At the r²SCAN level, PdLi$_2$F$_4$ in P2$_1$/c shows an effective mass of holes in the a direction of 0.56 m0 and an effective mass of holes along c* of 17 m0.

At the r2SCAN+rVV10 shifted to the HSE06 gap level, Nb$_3$Br$_7$Cl in P3m1 shows a computed absorption onset relative to the band gap of 0.08 eV, a direct optical absorption onset E$_{onset}$ at 10 μm⁻¹ of 1.51 eV, a direct-transition absorption coefficient α(589 nm) of 7.6 per μm and a theoretical maximum power conversion efficiency of a 0.5 μm thick solar cell from direct absorption of 24.2 %.

At the HSE06 level, a silicon–lithium defect pair (Si$_{Zn}$–Li$_{Zn}$) in ZnO (remark: a level of Li_Zn(0) may be missing; Li_Zn probably holds its hole too weakly here) shows a binding energy of the complex for Fermi level at the valence band maximum (energy cost of separating the pair) of 0.96 eV and a binding energy of the complex for neutral pair from neutral constituents (energy cost of separating the pair) of 3.49 eV.

According to r²SCAN, Pd$_6$Ca$_2$Sb$_3$ in P-62m has a 450 nm reflectance of 57 %, a 550 nm reflectance of 56 %, a 633 nm reflectance of 54 % and a 650 nm reflectance of 53 %.

Measurements on GaAgO2 (R-3m) find an optical gap of 2.38 eV (optical onset). According to WC, alpha-GaAgO$_2$ has a computed bandgap of 0.63 eV.

According to r2SCAN+rVV10, the neutral radium vacancy (V$_{Ra}$) in IrRaNaH$_6$ in F-43m (36-atom simulation cell) has a computed largest spacing between adjacent energy levels near the Fermi level of 2.939 eV and a computed energy separation between the highest filled and lowest empty states of 0.000 eV.

According to r2SCAN+rVV10, SrMg5Sb4 in P-3m1 (at 300 K) has a phonon thermal conductivity along the a axis of 1.5 W m⁻¹ K⁻¹, a b-axis lattice thermal conductivity of 1.5 W m⁻¹ K⁻¹ and a lattice thermal conductivity along [001] of 1.6 W m⁻¹ K⁻¹.

At the r2SCAN and r2SCAN+rVV10 level, Ba3Ag2S4 in C2/m shows an ε$_{inf}$ of 5.68, an ionic contribution to the dielectric constant of 9.28, a RI of 2.38, a birefringence magnitude of 0.028, an electronic zero-frequency reflectivity R(0) of 0.167 and a high-frequency polarizability α$_∞$ of 34.3 Å³ per formula unit.